First-principles data

* HfTi2Ni2Pd2As4 (space group Pm): r²SCAN V/N 16.1 Å^3/atom
* NiVO4 (space group C2/m): r2SCAN+U V/N 11.1 Å^3/atom
* yttrium copper sulfide Y5CuS4 (space group C2/m, No. 12): r²SCAN V/N 21.6 Å^3/atom
* CoSnF6 (space group R-3): r2SCAN+U V/N 13.4 Å^3/atom; vs observed: volume 13.65 Å³/atom (diffraction)
* potassium silver tantalum sulfide K3Ag3Ta2S8 (space group C2/c, No. 15): r2SCAN+rVV10 V/N 26.9 Å^3/atom; vs observed: volume 25.37 Å³/atom (diffraction)
* Y6C2NSe3 (space group C2/m, No. 12): r²SCAN V/N 19.7 Å^3/atom
* cobalt arsenate (space group I-4, No. 82): r2SCAN+U V/N 11.3 Å^3/atom
* Cs2TlCuTiTe4 (space group P212121): r²SCAN V/N 38.4 Å^3/atom
* intermetallic Ca4Zn2Ni3Ru (space group Cm, No. 8): GGA-PBEsol V/N 18.7 Å^3/atom
* MnSiAsSe (space group I4/m, No. 87): r²SCAN V/N 26.0 Å^3/atom
* CaSnSb2S6 (space group C2/c, No. 15): r²SCAN V/N 27.4 Å^3/atom
* Sn2CGe (space group P6_3mc, No. 186): GGA-PBEsol V/N 21.7 Å^3/atom
* TaTi2O6 (space group P-31m), P-31m order with 33% unlike pairs: GGA-PBEsol (remark: doubtful) V/N 10.7 Å^3/atom
* LaSeO3H (space group P2_1/m, No. 11): GGA-PBEsol V/N 18.5 Å^3/atom
* K2AgPu2S6 (space group C2/m): r2SCAN+rVV10 V/N 27.2 Å^3/atom
* barium strontium zirconium oxide BaSrZr2O6 (space group Imm2, No. 44): GGA-PBEsol V/N 14.2 Å^3/atom
* K8MnGa7O16(OH)4 (space group P1, No. 1): r²SCAN V/N 15.1 Å^3/atom
* gadolinium rhodium hydride GdRhH6 (space group R-3m, No. 166): SevenNet-0 (machine-learned potential) V/N 9.0 Å^3/atom
* Be5Pt (space group F-43m), -2.4% biaxial strain in the (001) plane: GGA-PBEsol V/N 8.4 Å^3/atom
* manganese nickel arsenide Mn2Ni5As3 (space group Cmc2_1, No. 36): r²SCAN V/N 12.9 Å^3/atom
* MgGe0.375Si0.625As2 (space group I-42d, No. 122), randomly substituted solid solution: r²SCAN V/N 23.9 Å^3/atom
* lanthanum palladium gallium germanide LaPdGa3Ge (space group I4mm, No. 107): r²SCAN V/N 20.2 Å^3/atom
* YAuSTe (space group R-3m): GGA-PBEsol V/N 24.5 Å^3/atom
* ZnTe2O5 (space group Pbcn): r²SCAN V/N 14.7 Å^3/atom